DFT results

Formula, Space group, System, measured, Method, Remark, Result
(ClOF3)2(Cl2), P-1, -, -, HSE, -, calculated least direct gap 3.69 eV
Sr2Fe2O5, I4/mmm, -, -, r2SCAN+U, -, density 5.04 g/cm³; energy above competing phases 131 meV/atom
YPd2Be3, R-3m, -, -, GGA-PBEsol, -, formation energy -0.2 eV/atom
defect chalcopyrite ZnAl2Te4, -, -, -, HSE06+D3, -, volume 29 Å³/atom
Bi2Te3, R-3m, "sheet, 2 layers", -, PET-MAD-S 1.6+D3(BJ) (machine-learned potential), -, cleavage energy 0.3 J/m2
Cs2TiO2S, Cmcm, -, -, r2SCANh, -, volume 23 Å³/atom
Ba3CdF8, Pm-3m, -, -, GGA-PBEsol, -, bulk modulus 71 GPa
SiNBr, Pca21, -, -, r2SCAN+rVV10, -, "highest vibration at Γ, without the longitudinal shift 980 cm⁻¹; strongest Raman line between 120 and 400 cm⁻¹ 186 cm⁻¹; scattering efficiency of the strongest Raman line between 120 and 400 cm⁻¹ 332.5 10⁻⁹ per cm and steradian; scattering efficiency of all the Raman lines between 120 and 400 cm⁻¹, longitudinal ones aside 350.9 10⁻⁹ per cm and steradian; share of the strongest Raman line between 120 and 400 cm⁻¹ in the spectrum's area 54 %"
WC-type TaC, P-6m2, -, "TaC (face centered cubic, Fm-3m): Poisson's ratio 0.24", GGA-PBEsol, -, elastic constant C13 150.9 GPa; elastic constant C33 785.0 GPa; elastic constant C44 86.02 GPa; Poisson's ratio (Hill average) 0.297; longitudinal speed of sound in a polycrystal 5.982 km/s; transverse speed of sound in a polycrystal 3.212 km/s
C14 Laves phase TiFe2, P63/mmc, transition: Curie, -, PBE force theorem, -, Curie-Weiss temperature by the force theorem 1192 K; magnon bandwidth by the force theorem 572 meV; spin-wave stiffness by the force theorem 476 meV Å²
B1 CsH, -, -, -, DFT-LDA, -, electron effective mass 0.41 m_e
w-BN, P63mc, at 7.5 GPa, -, GGA-PBE, -, electron effective mass 0.41 m_e
Ta3Ru2W, P4/mmm, -, -, GGA-PBEsol, -, "resistivity times mean free path, ρλ (in the basal plane) 10.78 10⁻¹⁶ Ω m²; resistivity times mean free path, ρλ (along c) 22.60 10⁻¹⁶ Ω m²; Poisson's ratio (Hill average) 0.344; longitudinal speed of sound in a polycrystal 4.928 km/s; transverse speed of sound in a polycrystal 2.404 km/s; elastic Debye temperature 320.1 K"
Ag3Au, Fm-3m, -, -, PET-OMAD-S (machine-learned potential), -, formation energy 0.0 eV/atom
Pb2(SO4)F2, C2/c, -, -, HSE, -, calculated band gap 5.1 eV
NaScTi2O6, Pmn21, -, -, HSE, without LO-TO splitting, highest zone-center phonon 839 cm-1
NaMo2O4, Pm, -, -, GGA-PBEsol, -, density 5.57 g/cm³; states at Fermi level 0.08 per eV per atom
L10 PtZn, -, under an applied pressure of 2.5 GPa, -, PET-OMAD-S (machine-learned potential), -, shear modulus (Hill average) 70.94 GPa; Young's modulus (Hill average) 190.3 GPa; elastic constant C11 320.3 GPa; elastic constant C12 122.5 GPa; elastic constant C13 167.9 GPa; elastic constant C33 243.3 GPa
Rb4Cr2I7Br2, Pm, -, -, r2SCAN+U, the magnetic order is undecided, magnetic moment 0.0 μB/atom
PbF2, Fm-3m, -, "shear modulus 22.43 GPa (fluorite, single crystal, 298 K, Hill average of single-crystal constants, resonance), Young's modulus 60.6 GPa (β), C11 88.8 GPa (cubic, single crystal, 300 K), C12 47.2 GPa (cubic, single crystal, 300 K), C44 24.54 GPa (cubic, single crystal, 300 K), Poisson's ratio 0.333 (fluorite, single crystal, 300 K, Hill average of single-crystal constants, ultrasonic pulse)", PET-OMAD-S (machine-learned potential), -, shear modulus (Hill average) 19.08 GPa; Young's modulus (Hill average) 52.33 GPa; elastic constant C11 95.65 GPa; elastic constant C12 53.61 GPa; elastic constant C44 17.89 GPa; Poisson's ratio (Hill average) 0.371
CaNiGa2, Cmcm, -, -, r²SCAN, -, width of the hyperbolic range of photon energy 0.00 eV; chroma C* 6; lightness L* 74; redness a* 6; yellowness b* 2; least plasma energy over polarisations 3.86 eV
hcp Mg, P63/mmc, -, volume 23.79 Å³/atom (diffraction), PET-OMAD-S (machine-learned potential), -, volume 22 Å³/atom
Ni2O3, R-3, -, Ni2O3 (phase not stated): density 4.83 g/cm³, r2SCAN+rVV10, -, density 6.19 g/cm³; energy above competing phases -35 meV/atom; cohesive energy 4.81 eV/atom
MgSnN2, R3m, on the lattice of MgGeN2, -, PET-MAD-S 1.6 (machine-learned potential), -, lowest optical phonon at the zone centre (negative if imaginary) 97.10 cm⁻¹
3R-AgInO2, -, +3% (0001) biaxial strain, unstrained AgInO2 (R-3m): volume 14.63 Å³/atom (diffraction), CHGNet 0.3.0 (machine-learned potential), -, volume 16 Å³/atom
TiMoTe4, C2/m, "sheet, 1 layer", -, r²SCAN, -, work function 5.2 eV
ordered Hf0.5Zr0.5Se0.5S2.5, Pm, -, -, HSE, -, calculated least direct gap 1.40 eV
Li2TeO3, C2/c, "atomically thin sheet, layer count 1", -, PBE+D3(BJ), -, cleavage energy 0.4 J/m2
Mn5Co8Al3, Pm-3m, -, -, r²SCAN, -, formation energy -0.3 eV/atom
Cs4PtAu3, C2/m, "wavelength: 1064, thickness: 10", -, "PBEsol, from the optical spectrum", -, plasma energy of the free electrons 3.08 eV
cubic NbN, -, in the unit cell of HfN, "unstrained NbN (Fm-3m): band gap 0 eV (a metal, no gap)", PW91, -, calculated band gap 0.0 eV
InAlSi, F-43m, -, -, DFT-LDA, -, calculated band gap 0.0 eV